Computed values

[PBE] hexagonal ScLaO3 [P-6m2, No. 187]: elastic Debye temperature = 354.4 K
[PBEsol] Cd2STe [P-4m2], +1.5% biaxial strain in the (001) plane, other dimensions held: mean distance to the nearest neighbour = 2.649 Å, shortest distance from S to its first shell of neighbours = 2.596 Å, longest distance from S to its first shell of neighbours = 2.596 Å
[r²SCAN+rVV10] orthorhombic CdBiCsSeS2 [Cmcm, No. 63]: formation energy = -0.8 eV/atom
[PET-MAD-S 1.6 (machine-learned potential)] HfZrTi2N4 [R-3m] (remark: without LO-TO splitting): highest zone-center phonon frequency = 555 cm-1
[r²SCAN+rVV10] Na2In2SiS6 [I-42d]: volume = 26 Å³/atom; vs lab value: Na2In2SiS6 (Cc): volume 24.43 Å³/atom (293 K, diffraction)
[vdW-DF-cx] orthorhombic BN [Fmm2, No. 42], biaxial ε∥ = -1%, (010) plane: energy relative to the unstrained cell = 6.412 meV/atom, mean in-plane stress, positive in tension = -12.01 GPa
[PBEsol] tetragonal AlSc2C2 [I4/mmm, No. 139]: bulk modulus = 137 GPa
[PBE] hexagonal ReNbSi [P-62m, No. 189]: density = 11.30 g/cm³, energy above competing phases = 9 meV/atom, cohesive energy = 6.97 eV/atom, states at Fermi level = 0.77 per eV per atom
[PBE] rhombohedral Ac2BaSi2O8 [R-3m, No. 166]: density = 6.95 g/cm³, energy above competing phases = 41 meV/atom, cohesive energy = 6.47 eV/atom
[r2SCAN] tetragonal CuZr4P [I422, No. 97]: volume = 19 Å³/atom
[HSE06] calcite-type CdCO3: bulk modulus in HSE06 = 100 GPa, shear modulus in HSE06 = 36 GPa, Young's modulus in HSE06 = 96 GPa; vs lab value: bulk modulus 97 GPa
[r2SCAN] orthorhombic Zn2PCl [Pna2_1, No. 33]: electronic permittivity by r2SCAN = 5.38
[PBEsol] antifluorite Li2Te [Fm-3m, No. 225]: lowest optical phonon at the zone centre (negative if imaginary) = 258.5 cm⁻¹
[r2SCAN] trigonal PbPO3F [P3_1, No. 144]: density = 4.68 g/cm³, energy above competing phases = 31 meV/atom, cohesive energy = 4.86 eV/atom
[PBE] LaRhZn [Pnma]: density = 8.13 g/cm³, energy above competing phases = -109 meV/atom, cohesive energy = 4.35 eV/atom, states at Fermi level = 0.51 per eV per atom
[r²SCAN+rVV10, with polar phonons by Feynman's polaron] rhombohedral YKSe2 [R-3m, No. 166]: mass of the holes' large polaron = 1.003 mₑ
[PBE] WC-type VN [P-6m2], (11-20) surface, 6.9 Å film: calculated band gap = 0.0 eV; vs lab value: bulk VN (NaCl type, Fm-3m): band gap 0 eV (a metal, no gap)
[SevenNet-0 (machine-learned potential)] trigonal PtSSe [P3m1, No. 156] (remark: doubtful: it includes the strain energy of another functional's geometry): formation energy = -0.3 eV/atom
[r²SCAN fit to orders, Monte Carlo] orthorhombic Mn3Se2S [Cmcm, No. 63], transition: Néel: Néel temperature by the fit to orders = 526 K
[r2SCAN] orthorhombic Mn3As2 [Ibam, No. 72]: calculated band gap = 1.0 eV
[optB88-vdW] BaTiO3 [Amm2], -1% biaxial strain in the (001) plane: calculated band gap = 2.1 eV; vs lab value: unstrained BaTiO3 (tetragonal, P4mm): band gap 3.3 eV
[the RPA on formation and cohesion (on PBE's orbitals)] hexagonal AlB2 [P6/mmm, No. 191]: formation energy by the RPA = -0.06 eV per atom, cohesive energy by the RPA = 4.83 eV per atom; vs lab value: formation enthalpy -67 kJ/mol (hexagonal)
[LDA] shandite-type Sn2Ni3S2 [R-3m, No. 166], -1.2% strain applied along the [0001] axis: density of states within about 0.2 eV of the Fermi level = 0.485 states/eV per atom, energy relative to the unstrained cell = 1.031 meV/atom, uniaxial stress, positive in tension = -1.944 GPa
[r²SCAN+U] cubic MnBa2TeO6 [Fm-3m, No. 225]: volume = 14 Å³/atom; vs lab value: volume 13.82 Å³/atom (2 K, diffraction)
[r2SCAN] ThGeO4 [I41/amd]: calculated Kane energy of the transition across the least direct gap = 1.52 eV
[rev-vdW-DF2] trigonal Y4O5S [P-3m1, No. 164]: volume = 15 Å³/atom
[PBEsol] CsCl-type GaRu: density of states within about 0.2 eV of the Fermi level = 0.890 states/eV per atom, mean Fermi velocity = 4.819 10⁵ m/s, shear modulus (Hill average) = 103.0 GPa, Young's modulus (Hill average) = 268.7 GPa, elastic constant C11 = 330.9 GPa, elastic constant C12 = 176.8 GPa
[RPBE] orthorhombic MnNbP [Pnma, No. 62]: net magnetic moment = 0.3 μB/atom
[r2SCAN] cubic CuBaSi [P2_13, No. 198]: ratio of the second-greatest to the greatest of the three principal plasma energies = 1
[PBEsol] cubic ReO3 (remark: without LO-TO splitting): highest zone-center phonon frequency = 716 cm-1
[AM05] orthorhombic CoTe2 [Pnnm, No. 58], point defect Zn_Co, 1 out of 8: density of states within about 0.4 eV of the Fermi level = 0.667 states/eV per atom
[r²SCAN+D4] trigonal GaYI [P-3m1, No. 164]: volume = 29 Å³/atom